rock-salt MgSe in Fm-3m, -2% uniaxial strain along [111] by RS-DDH → calculated VBM–CBM gap 2.63 eV; vs observed: unstrained MgSe (zinc blende, F-43m): band gap 4.05 eV (300 K)
monoclinic MgTl₂Cs₂Br₆ in C2/m by hybrid DFT (HSE06) → calculated VBM–CBM gap 4.00 eV
triclinic Na₂BSO₄F₃ in P1̄ by hybrid DFT (HSE06) → calculated VBM–CBM gap 8.03 eV
orthorhombic CIN in Pmmn by GW (G0W0@r2SCAN) → calculated VBM–CBM gap 7.35 eV
orthorhombic VZnFrF₆ in Imma by hybrid DFT (HSE06) → calculated VBM–CBM gap 3.71 eV
tetragonal MoSc₂O₆ in P4₂/mnm by DD-RSH-CAM with spin-orbit coupling → calculated VBM–CBM gap 3.79 eV
rhombohedral Sn₂KCsO₃ in R3̄m by HSE06+D3 → calculated VBM–CBM gap 1.65 eV
K3Sc2CrSe6 in C2/m by hybrid DFT (HSE06) → calculated VBM–CBM gap 2.00 eV
tetragonal SnTiAu₂ in P4/mmm by DFT (r2SCAN) → calculated VBM–CBM gap 0.00 eV
NiIrO4 in Cmmm by r2SCAN+U → calculated VBM–CBM gap 0.00 eV
monoclinic Ag₃Au₄Mn₂ in C2/m by HISS → calculated VBM–CBM gap 0.00 eV
Na2In2SeS3 in C2 by hybrid DFT (HSE06) → calculated VBM–CBM gap 2.83 eV; vs observed: NaInS1.5Se0.5 (alloy, R-3m): band gap 2.89 eV (optical reflectance)